{"formula": "Nb3O6Ti", "sg": "R-3, no. 148", "xc": "r2SCAN+U", "volume V at T = 300 K [Å³ per atom]": 13.20, "density at 300 K [g/cm3]": 5.31, "static bulk modulus B0 [GPa]": 164, "bulk modulus K at T = 0 K [GPa]": 160, "bulk modulus K at T = 300 K [GPa]": 159, "constant-pressure heat capacity at 300 K [J/(mol K)]": 192}
{"formula": "A15 Mo3Si", "experiment": "volume 14.58 Å³/atom (diffraction), density 8.97 g/cm³ (A15, from lattice constants, X-ray), heat capacity 22.23 cal/(mol K) (298 K)", "xc": "r²SCAN", "volume V at T = 300 K [Å³ per atom]": 14.66, "density at 300 K [g/cm3]": 8.94, "static bulk modulus B0 [GPa]": 264, "bulk modulus K at T = 0 K [GPa]": 261, "bulk modulus K at T = 300 K [GPa]": 258, "constant-pressure heat capacity at 300 K [J/(mol K)]": 91.6}
{"formula": "LaAl4", "sg": "I4/mmm", "experiment": "density 4.08 g/cm³ (tetragonal, X-ray density)", "xc": "r²SCAN", "volume V at T = 300 K [Å³ per atom]": 21.54, "density at 300 K [g/cm3]": 3.81, "static bulk modulus B0 [GPa]": 72, "bulk modulus K at T = 0 K [GPa]": 70, "bulk modulus K at T = 300 K [GPa]": 68, "constant-pressure heat capacity at 300 K [J/(mol K)]": 117.5}
{"formula": "wurtzite BP", "experiment": "BP (F-43m): volume 11.77 Å³/atom (diffraction), density 2.89 g/cm³, bulk modulus 175 GPa (polycrystal, 298 K); BP (zincblende, F-43m): heat capacity 7.5 cal/(mol K)", "xc": "r²SCAN", "volume V at T = 300 K [Å³ per atom]": 11.79, "density at 300 K [g/cm3]": 2.94, "static bulk modulus B0 [GPa]": 170, "bulk modulus K at T = 0 K [GPa]": 165, "bulk modulus K at T = 300 K [GPa]": 165, "constant-pressure heat capacity at 300 K [J/(mol K)]": 29.4}
{"formula": "Cr2MnS4", "sg": "C2/m, no. 12", "experiment": "Cr2MnS4 (Fd-3m): volume 18.45 Å³/atom (diffraction)", "xc": "r²SCAN", "volume V at T = 300 K [Å³ per atom]": 17.64, "density at 300 K [g/cm3]": 3.86, "static bulk modulus B0 [GPa]": 70, "bulk modulus K at T = 0 K [GPa]": 69, "bulk modulus K at T = 300 K [GPa]": 67, "constant-pressure heat capacity at 300 K [J/(mol K)]": 157.5}
{"formula": "WC-type NNb", "sg": "P-6m2, no. 187", "experiment": "volume 10.44 Å³/atom (diffraction); NNb (cubic, Fm-3m): density 8.47 g/cm³ (298 K); NNb (hexagonal epsilon, P63/mmc): bulk modulus 373 GPa (ceramic, 300 K, ultrasonic measurements); NNb (phase not stated): heat capacity 10.41 cal/(mol K) (293 K)", "xc": "r²SCAN", "volume V at T = 300 K [Å³ per atom]": 10.94, "density at 300 K [g/cm3]": 8.11, "static bulk modulus B0 [GPa]": 330, "bulk modulus K at T = 0 K [GPa]": 324, "bulk modulus K at T = 300 K [GPa]": 321, "constant-pressure heat capacity at 300 K [J/(mol K)]": 37.0}
{"formula": "BaZnAsF", "sg": "P4/nmm", "experiment": "bulk modulus 56 GPa (powder, synchrotron XRD in a diamond anvil cell to 17.5 GPa)", "xc": "r²SCAN", "volume V at T = 300 K [Å³ per atom]": 21.78, "density at 300 K [g/cm3]": 5.65, "static bulk modulus B0 [GPa]": 55, "bulk modulus K at T = 0 K [GPa]": 54, "bulk modulus K at T = 300 K [GPa]": 52, "constant-pressure heat capacity at 300 K [J/(mol K)]": 96.8}
{"formula": "orthorhombic ZnGeN2", "sg": "Pna21", "experiment": "volume 11.40 Å³/atom (diffraction)", "xc": "r²SCAN", "volume V at T = 300 K [Å³ per atom]": 11.45, "density at 300 K [g/cm3]": 6.02, "static bulk modulus B0 [GPa]": 186, "bulk modulus K at T = 0 K [GPa]": 181, "bulk modulus K at T = 300 K [GPa]": 179, "constant-pressure heat capacity at 300 K [J/(mol K)]": 71.2}
{"formula": "LiNbO3-type O3SnZn", "sg": "R3c, no. 161", "xc": "r²SCAN", "volume V at T = 300 K [Å³ per atom]": 11.36, "density at 300 K [g/cm3]": 6.78, "static bulk modulus B0 [GPa]": 193, "bulk modulus K at T = 0 K [GPa]": 188, "bulk modulus K at T = 300 K [GPa]": 185, "constant-pressure heat capacity at 300 K [J/(mol K)]": 98.5}
{"formula": "O6Ta2V", "sg": "P42/mnm, no. 136", "experiment": "volume 11.05 Å³/atom (diffraction)", "xc": "r2SCAN+U", "volume V at T = 300 K [Å³ per atom]": 11.69, "density at 300 K [g/cm3]": 8.03, "static bulk modulus B0 [GPa]": 207, "bulk modulus K at T = 0 K [GPa]": 202, "bulk modulus K at T = 300 K [GPa]": 201, "constant-pressure heat capacity at 300 K [J/(mol K)]": 171.0}
{"formula": "Lu2O7Ru2", "sg": "Fd-3m, no. 227", "xc": "r²SCAN", "volume V at T = 300 K [Å³ per atom]": 11.66, "density at 300 K [g/cm3]": 8.59, "static bulk modulus B0 [GPa]": 216, "bulk modulus K at T = 0 K [GPa]": 211, "bulk modulus K at T = 300 K [GPa]": 208, "constant-pressure heat capacity at 300 K [J/(mol K)]": 217}
{"formula": "Ga7AlAs8", "sg": "F-43m", "xc": "r²SCAN", "volume V at T = 300 K [Å³ per atom]": 22.93, "density at 300 K [g/cm3]": 5.04, "static bulk modulus B0 [GPa]": 73, "bulk modulus K at T = 0 K [GPa]": 72, "bulk modulus K at T = 300 K [GPa]": 71, "constant-pressure heat capacity at 300 K [J/(mol K)]": 371}
{"formula": "α-Ge2Mo", "experiment": "volume 15.65 Å³/atom (diffraction); Ge2Mo (β, MoSi2 type, I4/mmm): density 8.91 g/cm³ (X-ray)", "xc": "r²SCAN", "volume V at T = 300 K [Å³ per atom]": 15.84, "density at 300 K [g/cm3]": 8.43, "static bulk modulus B0 [GPa]": 171, "bulk modulus K at T = 0 K [GPa]": 168, "bulk modulus K at T = 300 K [GPa]": 165, "constant-pressure heat capacity at 300 K [J/(mol K)]": 69.9}
{"formula": "cubic AsB", "experiment": "volume 13.63 Å³/atom (diffraction), density 5.22 g/cm³, bulk modulus 148 GPa (cubic), heat capacity 31.4 J/(mol K) (zincblende, 300 K)", "xc": "r²SCAN", "volume V at T = 300 K [Å³ per atom]": 13.82, "density at 300 K [g/cm3]": 5.15, "static bulk modulus B0 [GPa]": 141, "bulk modulus K at T = 0 K [GPa]": 137, "bulk modulus K at T = 300 K [GPa]": 137, "constant-pressure heat capacity at 300 K [J/(mol K)]": 34.4}
{"formula": "inverse spinel O4SnZn2", "sg": "Imma, no. 74", "experiment": "O4SnZn2 (inverse cubic spinel, Fd-3m): bulk modulus 150 GPa (300 K, high-pressure synchrotron powder XRD); O4SnZn2 (spinel, Fd-3m): density 6.393 g/cm³ (X-ray density)", "xc": "r²SCAN", "volume V at T = 300 K [Å³ per atom]": 11.71, "density at 300 K [g/cm3]": 6.35, "static bulk modulus B0 [GPa]": 162, "bulk modulus K at T = 0 K [GPa]": 158, "bulk modulus K at T = 300 K [GPa]": 156, "constant-pressure heat capacity at 300 K [J/(mol K)]": 139.3}
{"formula": "CaZn5", "sg": "P6/mmm, no. 191", "xc": "r²SCAN", "volume V at T = 300 K [Å³ per atom]": 17.36, "density at 300 K [g/cm3]": 5.85, "static bulk modulus B0 [GPa]": 72, "bulk modulus K at T = 0 K [GPa]": 70, "bulk modulus K at T = 300 K [GPa]": 66, "constant-pressure heat capacity at 300 K [J/(mol K)]": 150.6}
{"formula": "Hf3Te2", "sg": "I4/mmm, no. 139", "xc": "r2SCAN+rVV10", "volume V at T = 300 K [Å³ per atom]": 25.00, "density at 300 K [g/cm3]": 10.50, "static bulk modulus B0 [GPa]": 44, "bulk modulus K at T = 0 K [GPa]": 43, "bulk modulus K at T = 300 K [GPa]": 40, "constant-pressure heat capacity at 300 K [J/(mol K)]": 123.5}
{"formula": "scheelite-type O4SrW", "experiment": "density 6.35 g/cm³ (scheelite, calculated from X-ray cell), bulk modulus 64 GPa, heat capacity 125.5 J/(mol K) (298 K)", "xc": "r²SCAN", "volume V at T = 300 K [Å³ per atom]": 14.87, "density at 300 K [g/cm3]": 6.25, "static bulk modulus B0 [GPa]": 73, "bulk modulus K at T = 0 K [GPa]": 71, "bulk modulus K at T = 300 K [GPa]": 69, "constant-pressure heat capacity at 300 K [J/(mol K)]": 115.8}
{"formula": "ordered In0.125Al0.875N", "sg": "Cm, no. 8", "xc": "r²SCAN", "volume V at T = 300 K [Å³ per atom]": 11.09, "density at 300 K [g/cm3]": 3.89, "static bulk modulus B0 [GPa]": 199, "bulk modulus K at T = 0 K [GPa]": 194, "bulk modulus K at T = 300 K [GPa]": 194, "constant-pressure heat capacity at 300 K [J/(mol K)]": 31.6}
{"formula": "pyrite-type O2Zn", "experiment": "density 5.5 g/cm³; O2Zn (Pa-3): bulk modulus 174 GPa (nanostructure, compression to 36 GPa at room temperature)", "xc": "r²SCAN", "volume V at T = 300 K [Å³ per atom]": 9.76, "density at 300 K [g/cm3]": 5.52, "static bulk modulus B0 [GPa]": 164, "bulk modulus K at T = 0 K [GPa]": 159, "bulk modulus K at T = 300 K [GPa]": 156, "constant-pressure heat capacity at 300 K [J/(mol K)]": 58.5}
{"formula": "frankdicksonite (BaF2)", "experiment": "volume 19.86 Å³/atom (diffraction), density 4.886 g/cm³ (fluorite, 298 K, X-ray density), bulk modulus 57 GPa (cubic, 293 K, polycrystal average from single-crystal data), heat capacity 71.1 J/(mol K) (300.7 K)", "xc": "r²SCAN", "volume V at T = 300 K [Å³ per atom]": 20.17, "density at 300 K [g/cm3]": 4.81, "static bulk modulus B0 [GPa]": 61, "bulk modulus K at T = 0 K [GPa]": 59, "bulk modulus K at T = 300 K [GPa]": 57, "constant-pressure heat capacity at 300 K [J/(mol K)]": 71.7}
{"formula": "μ-Fe6Ta7", "xc": "r²SCAN", "volume V at T = 300 K [Å³ per atom]": 14.92, "density at 300 K [g/cm3]": 13.71, "static bulk modulus B0 [GPa]": 200, "bulk modulus K at T = 0 K [GPa]": 198, "bulk modulus K at T = 300 K [GPa]": 195, "constant-pressure heat capacity at 300 K [J/(mol K)]": 312}
{"formula": "rhombohedral BiFeO3", "experiment": "volume 12.48 Å³/atom (diffraction), density 8.31 g/cm³ (polycrystal, pycnometer), bulk modulus 100 GPa (powder, synchrotron XRD in a diamond anvil cell at room temperature)", "xc": "r2SCAN+U", "volume V at T = 300 K [Å³ per atom]": 12.66, "density at 300 K [g/cm3]": 8.21, "static bulk modulus B0 [GPa]": 107, "bulk modulus K at T = 0 K [GPa]": 103, "bulk modulus K at T = 300 K [GPa]": 99, "constant-pressure heat capacity at 300 K [J/(mol K)]": 103.5}
{"formula": "MgTi2O4", "sg": "I41/a", "experiment": "MgTi2O4 (spinel, Fd-3m): density 4.05 g/cm³ (pycnometry)", "xc": "r2SCAN+U", "volume V at T = 300 K [Å³ per atom]": 11.34, "density at 300 K [g/cm3]": 3.85, "static bulk modulus B0 [GPa]": 162, "bulk modulus K at T = 0 K [GPa]": 158, "bulk modulus K at T = 300 K [GPa]": 157, "constant-pressure heat capacity at 300 K [J/(mol K)]": 132.3}